Simulation summary

crystal	symmetry	measured	method	computed spin-orbit-corrected direct band-gap energy [eV]
BiTaO4	I41/a	BiTaO4 (P-1): band gap 2.77 eV (powder, UV-visible diffuse reflectance)	DFT (r2SCAN)	3.41